Calculated properties

amorphous B25C43H32 (density 2.374 g/cm³) by r2SCAN+rVV10 (remark: a learned potential made the glass; the glass is under strong stress) -> Cahill-Pohl minimum thermal conductivity at 300 K 2.0 W/(m K), Cahill-Pohl minimum thermal conductivity at high temperature 4.7 W/(m K), longitudinal speed of sound 12.8 km/s, transverse speed of sound 7.18 km/s
InMo3F12 [R-3m] by r²SCAN -> net magnetic moment 0.0 μB per atom
LiC5H3O4N2·H2O [P1] by r2SCAN+rVV10 -> electron mass within layers 2.6 m_e, electron density of states mass 5.8 m_e, effective density of conduction states at 300 K 3.5e+20 per cm³, distance to the next conduction band 1.84 eV, hole mass 7.9 m_e, hole mass within layers 7.8 m_e
V2O5 [P-1] by r²SCAN -> distance to the next valence band 0.07 eV
Ag2CdSiTeSe3 [Cm], selenium-site fluorine, site 2a at 0.85 0 0.7, in the growth that favours it most by r2SCAN+rVV10 with HSE06 band edges -> formation energy with Fermi level in mid gap 1.27 eV
Nb5GaSb2 [I4/mcm], (110) facet, terminated by 2 Nb over Sb and, on the other side, terminated by Nb2Sb2 over 2 Nb by r²SCAN -> mean surface energy 1.85 J/m², mean tensile surface stress averaged over directions 3.0 N/m
eta-AuSn4 [Ccce] by PBEsol with spin–orbit coupling -> superconducting temperature at other mu star (0.10) 2.8 K, superconducting temperature at other mu star (0.16) 1.4 K
GdAsS [Pnma] by HSE06 -> calculated band gap 0.0 eV
Ti3CuO [Cmcm], (130) facet by PBEsol -> work function 3.9 eV
Ca2IrO4 [P-62m], 193Ir Mössbauer effect by r²SCAN -> isomer shift against Ir metal (Ir) -0.78 mm/s
I4/mmm Nd2O2Te(101)/Ia-3 Gd2O3(110) interface by r2SCAN+rVV10 with HSE06 band edges (remark: 4f levels left out) -> valence offset (film less substrate) 2.53 eV, conduction offset (film less substrate) -0.686 eV
β1-V2H by r²SCAN -> volume 9 Å³ per atom
Co3Al3Si4 [Im-3m] by r²SCAN -> rms displacement along one axis at 0 K (Co) 0.036 Å, rms displacement along one axis at 0 K (Al) 0.054 Å, rms displacement along one axis at 0 K (Si) 0.048 Å
TiGeTe4 [Cmc21], electron transport by r2SCAN with spin–orbit coupling (remark: The undoped crystal's own electrons and holes change the coefficient by 10 μV/K or more up to 10¹⁸ per cm³ at 300 K, up to 10¹⁹ at 600 K and up to 10²⁰ at 900 K, and the second set's often at heavier doping and lower temperature too. Those values, of which some even have their sign reversed, hang on the gap, and on giving electrons and holes the same relaxation time. r2SCAN usually makes a gap too narrow) -> Seebeck coefficient at 600 K (doping 1e+19 per cm³) -192 μV/K, Seebeck coefficient at 600 K (doping 1e+20 per cm³) -226 μV/K, Seebeck coefficient at 600 K (doping 1e+21 per cm³) -71 μV/K
Na2Mn(SO4)2 [C2/c] by r2SCAN+U+rVV10 -> shear modulus 29 GPa, Young's modulus 73 GPa
vertical Bi2Te2S/BiOBr heterostructure of monolayers by r2SCAN+rVV10 with HSE06 band edges -> electron barrier from the lower sheet into the upper -0.0489 eV
SnBrCl [Pnma], electron transport by r2SCAN with spin–orbit coupling -> Seebeck coefficient at 600 K (doping 1e+18 per cm³) -629 μV/K, Seebeck coefficient at 600 K (doping 1e+19 per cm³) -431 μV/K, Seebeck coefficient at 600 K (doping 1e+20 per cm³) -235 μV/K, Seebeck coefficient at 600 K (doping 1e+21 per cm³) -67 μV/K
bismuthinite (Bi2S3) [Pnma] by PET-OMat (a learned potential that was trained on PBE), at its own relaxed structure and not DFT's -> volume 26 Å³ per atom [observed: volume = 25.36 Å³/atom (diffraction)]
Y2Ni4RhAs3 [P-4m2] by r²SCAN -> nearest neighbours (Ni–As) 2.27 Å, nearest neighbours (Ni–Rh) 2.43 Å, nearest neighbours (Y–Ni) 3.01 Å
BePo [F-43m], start: HSE06 by G0W0 from HSE06 -> least direct gap by G0W0 from HSE06 3.37 eV, excess of the least direct gap over the band gap by G0W0 from HSE06 0.80 eV
Sr2ZnSbN [P21/m], mobile holes (h⁺) by HSE06 with spin–orbit coupling -> Seebeck coefficient at 300 K (doping 1e+18 per cm³) 391 μV/K, Seebeck coefficient at 300 K (doping 1e+19 per cm³) 204 μV/K, Seebeck coefficient at 300 K (doping 1e+20 per cm³) 73 μV/K
SbNSe [P21/c] by r2SCAN+rVV10 -> mean electron effective mass 0.79 electron masses
Li4Ir2GaSi [P-4m2] by r²SCAN -> mean Bader basin volume (Li) 3.0 Å³, mean Bader basin volume (Ir) 28.6 Å³, mean Bader basin volume (Ga) 16.9 Å³, mean Bader basin volume (Si) 14.5 Å³
ScFe2Al4 [I4/mmm] by r²SCAN -> interband ε2 (0.5 eV) 44, interband ε2 (0.75 eV) 34, interband ε2 (1 eV) 28, interband ε2 (1.25 eV) 27, interband ε2 (1.5 eV) 21, interband ε2 (2 eV) 18
MgICl [P21/m] by r2SCAN+rVV10 -> electron mass within layers 0.34 m_e, electron density of states mass 0.38 m_e, effective density of conduction states at 300 K 5.8e+18 per cm³, distance to the next conduction band 0.32 eV, hole mass 0.74 m_e, hole mass within layers 0.54 m_e
P63/m Si3N4(10-10)/Cmc21 BaZnF4(110) interface by r2SCAN+rVV10 with HSE06 band edges -> valence offset (film less substrate) 1.75 eV, conduction offset (film less substrate) 0.38 eV
Y3BCl3 [I4132], (110) surface by r²SCAN -> surface energy 0.6 J/m²
R-3m NaHF2(01-12)/Ia-3 Sc2O3(100) interface, fit 2 by r2SCAN+rVV10 with HSE06 band edges -> valence offset (film less substrate) -3.50 eV, conduction offset (film less substrate) 0.223 eV
Sr3NiPtO6 [R-3c] by r2SCAN+U -> net magnetic moment 0.2 μB per atom
SrSc4In5 [P4/mmm] by r²SCAN -> reflectance (450 nm) 53 %, reflectance (550 nm) 55 %, reflectance (633 nm) 56 %, reflectance (650 nm) 57 %
In3Ga2Sb5 [Cm] by PET-MAD-S 1.6+D3(BJ) (machine-learned potential) -> volume 32 Å³ per atom
BaSrAlTaO6 [P63/mmc] by r²SCAN -> net magnetic moment 0.0 μB per atom